DFT results

## L12 SnNi3 [Pm-3m]
PBEsol results
remark: without LO-TO splitting
highest optical phonon frequency at Γ: 262 cm-1

## hexagonal MoZrN2 [P-6m2]
SevenNet-l3i5 (machine-learned potential) results
remark: without LO-TO splitting
highest optical phonon frequency at Γ: 695 cm-1

## trigonal SnPdAuIn [P3m1]
r2SCAN results
remark: without LO-TO splitting
highest optical phonon frequency at Γ: 189 cm-1

## rock-salt YS [Fm-3m]
PET-OMAD-S (machine-learned potential) results
remark: without LO-TO splitting
highest optical phonon frequency at Γ: 295 cm-1

## Li2SbAs [P212121]
r2SCAN results
remark: without LO-TO splitting
highest optical phonon frequency at Γ: 329 cm-1

## CsCl-type AgMg
LDA results
remark: without LO-TO splitting
highest optical phonon frequency at Γ: 216 cm-1

## Cu2O [Pn-3m]
PBE+D3 results
remark: without LO-TO splitting
highest optical phonon frequency at Γ: 646 cm-1
expt.: highest zone-centre phonon = 605 cm⁻¹ (cuprite, single crystal, infrared reflectance with Kramers-Kronig transformation)

## hexagonal La2O3 [P-3m1], -1.2% uniaxial strain along [0001]
PBEsol results
remark: without LO-TO splitting
highest optical phonon frequency at Γ: 441 cm-1
expt.: unstrained La2O3 (P-3m1): highest zone-centre phonon = 408 cm⁻¹ (single crystal, Raman spectroscopy)

## hexagonal ZrSrN2 [P63/mmc]
r2SCAN+rVV10 results
remark: without LO-TO splitting
highest optical phonon frequency at Γ: 610 cm-1

## AlB2-type scandium diboride [P6/mmm], at a pressure of 15 GPa
PBEsol results
remark: without LO-TO splitting
highest optical phonon frequency at Γ: 846 cm-1

## rhombohedral HgBaO2 [R-3m]
PBE results
remark: without LO-TO splitting
highest optical phonon frequency at Γ: 604 cm-1

## monoclinic Mo2NbW [P2/m]
MACE-MPA-0 (machine-learned potential) results
remark: without LO-TO splitting
highest optical phonon frequency at Γ: 239 cm-1

## Mg2Si [Fm-3m], -2.25% biaxial strain in the (001) plane
PBEsol+D3(BJ) results
remark: without LO-TO splitting
highest optical phonon frequency at Γ: 320 cm-1
expt.: unstrained Mg2Si (Fm-3m): highest zone-centre phonon = 266.9 cm⁻¹ (300 K, infrared-active TO mode)

## half-Heusler NiLuSb
PET-OMAD-S (machine-learned potential) results
remark: without LO-TO splitting
highest optical phonon frequency at Γ: 184 cm-1

## tetragonal InBN2 [P-4m2]
PBEsol results
remark: without LO-TO splitting
highest optical phonon frequency at Γ: 881 cm-1

## trigonal CuAgIrAl [P3m1]
PET-MAD-S 1.6 (machine-learned potential) results
remark: without LO-TO splitting
highest optical phonon frequency at Γ: 388 cm-1

## rock-salt lanthanum monotelluride, biaxially strained by -1.5% in the (111) plane
PBEsol results
remark: without LO-TO splitting
highest optical phonon frequency at Γ: 160 cm-1

## tetragonal ZnCdS2 [P-4m2], biaxially strained by -1.2% in the (001) plane
PBE+D3(BJ) results
remark: without LO-TO splitting
highest optical phonon frequency at Γ: 313 cm-1

## orthorhombic LaPbLiSe3 [Imm2]
r2SCAN+rVV10 results
remark: without LO-TO splitting
highest optical phonon frequency at Γ: 184 cm-1

## cubic BN (boron nitride) [F-43m], biaxially strained by +3% in the (001) plane
PBEsol results
remark: without LO-TO splitting
highest optical phonon frequency at Γ: 1007 cm-1
expt.: unstrained BN (zinc blende, F-43m): highest zone-centre phonon = 1055 cm⁻¹ (UV Raman)

## rhombohedral InScN2 [R-3m]
PBEsol results
remark: without LO-TO splitting
highest optical phonon frequency at Γ: 610 cm-1

## zinc-blende aluminium arsenide, ε_[001] = +1.5%, uniaxial
GFN1-xTB (tight binding) results
remark: without LO-TO splitting
highest optical phonon frequency at Γ: 336 cm-1
expt.: unstrained AlAs (zinc blende, F-43m): highest zone-centre phonon = 363 cm⁻¹ (Raman)

## 2H-copper aluminum dioxide [P63/mmc]
PBEsol results
remark: without LO-TO splitting
highest optical phonon frequency at Γ: 834 cm-1
expt.: CuAlO2 (delafossite, R-3m): highest zone-centre phonon = 767 cm⁻¹ (powder, Raman spectroscopy)

## rhombohedral AlGaO3 [R3m], biaxially strained by +0.5% in the (0001) plane
rev-vdW-DF2 results
remark: without LO-TO splitting
highest optical phonon frequency at Γ: 708 cm-1

## F2Pb [Fm-3m]
PBEsol results
remark: without LO-TO splitting
highest optical phonon frequency at Γ: 251 cm-1
expt.: highest zone-centre phonon = 257 cm⁻¹ (300 K, Raman scattering)

## cubic In2Au [Fm-3m], biaxially strained by +2% in the (111) plane
RPBE results
remark: without LO-TO splitting
highest optical phonon frequency at Γ: 108 cm-1

## pyrite-type osmium diselenide
PET-OMAD-S (machine-learned potential) results
remark: without LO-TO splitting
highest optical phonon frequency at Γ: 266 cm-1

## trigonal SnGaSrH [P3m1], (0001) plane strained biaxially by +1.6%, remaining dimensions unchanged
MACE-MPA-0 (machine-learned potential) results
remark: without LO-TO splitting
highest optical phonon frequency at Γ: 1120 cm-1

## rhombohedral InNaTe2 [R-3m]
r2SCAN+rVV10 results
remark: without LO-TO splitting
highest optical phonon frequency at Γ: 171 cm-1

## hexagonal TaN (tantalum(III) nitride) [P63/mmc]
PET-OMAD-S (machine-learned potential) results
remark: without LO-TO splitting
highest optical phonon frequency at Γ: 662 cm-1

## orthorhombic Ca(ClO2)2 (calcium chlorite) [Ccce]
r2SCAN+rVV10 results
remark: without LO-TO splitting
highest optical phonon frequency at Γ: 854 cm-1

## rhombohedral MoPo3O9 [R-3]
r2SCAN+rVV10 results
remark: without LO-TO splitting
highest optical phonon frequency at Γ: 862 cm-1